DFT results

## trigonal zirconium molybdate in P-3m1, #164
DFT-r2SCAN results
compression modulus: 29 GPa
experiment: ZrMo2O8 (ε): bulk modulus 74 GPa

## orthorhombic Y12Ni5Ga in Immm, #71
DFT-r2SCAN results
compression modulus: 59 GPa

## B2 VTc
DFT-r2SCAN results
compression modulus: 273 GPa

## monoclinic molybdenum disulphide in C2/m, #12
rVV10 results
compression modulus: 58 GPa
experiment: MoS2 (P63/mmc): bulk modulus 53.4 GPa (powder, energy-dispersive synchrotron XRD in a diamond anvil cell)

## B2 TiCo
MS2 results
compression modulus: 168 GPa
experiment: bulk modulus 154 GPa

## monoclinic La2Mg3Co2Al in Cm, #8
DFT-r2SCAN results
compression modulus: 53 GPa

## rhombohedral CaMgPH in R-3m, #166
DFT-r2SCAN results
compression modulus: 55 GPa

## BaRu2Si2 in Fddd
DFT-r2SCAN results
compression modulus: 116 GPa